[rev-vdW-DF2] vacancy-ordered double perovskite Cs₂TeI₆: ΔHf = -0.85 eV per atom
[r2SCAN] Sr₃MoN₄ (Pmn2₁): volume per atom = 19.3 A^3/atom; vs experiment: Sr3MoN4 (C2/c): volume 18.70 Å³/atom (293 K, diffraction)
[r²SCAN+rVV10] ordered AlSb₀.₅P₀.₅ (P4̄m2): ΔHf = -0.41 eV per atom
[HSE06] YCuSnS₃ (P2₁/m), +1.5% (001) biaxial strain: longest Sn bond length in the first coordination shell = 2.679 Å, strain perpendicular to the (001) plane = -1.125 %
[r2SCAN] LiMoO₂(AsO₄) (Pna2₁): single-crystal elastic constant C11 = 153 GPa, single-crystal elastic constant C12 = 49.5 GPa, single-crystal elastic constant C13 = 39.9 GPa, single-crystal elastic constant C22 = 139 GPa, single-crystal elastic constant C23 = 36.8 GPa, single-crystal elastic constant C33 = 130 GPa
[r²SCAN+rVV10] GeSe2 (P-3m1): volume per atom = 23.0 A^3/atom
[r²SCAN+rVV10] K₄Y₃NpS₈ (R3̄m): neptunium site moment = 3.61 μB
[r²SCAN+rVV10] OsIBr₃ (Cc): ΔE_hull = 52 meV atom⁻¹, cohesive energy = 3.01 eV per atom, ρ = 6.27 g/cm3, ΔHf (incl. SOC) = -0.126 eV per atom
[r2SCAN] Ag₂InGaS₄ (I4̄) (remark: signs depend on the cell's orientation): electronic contribution to the electro-optic coefficient r41 = -1.49 pm/V, electronic contribution to the electro-optic coefficient r63 = -1.46 pm/V, electronic contribution to the electro-optic coefficient r51 = 1.18 pm/V, electronic contribution to the electro-optic coefficient r13 = 1.15 pm/V
[r2SCAN] YScTeO₆ (P3̄1c): ΔHf = -2.71 eV per atom
[r2SCAN] YBi3O6 (Ia-3): ρ = 8.17 g/cm3, energy above the convex hull of competing phases = 101 meV atom⁻¹, cohesive energy = 4.65 eV per atom
[PBEsol] Heusler HfRu2Sn (Fm-3m): Poisson's ratio (Hill) = 0.275, longitudinal wave velocity of the polycrystalline aggregate = 5.434 km/s, polycrystalline shear wave velocity = 3.029 km/s, elastic Debye temperature θD = 397.5 K